When NaNCSe [R3m] is calculated with RPBE, the volume is 25.5 Å³/atom. When rutile SnO2 (-0.75% (001) biaxial strain) is calculated with PBEsol, the volume is 12.1 Å³/atom. When unstrained SnO2 (P42/mnm) is measured, the volume is 11.92 Å³/atom (diffraction).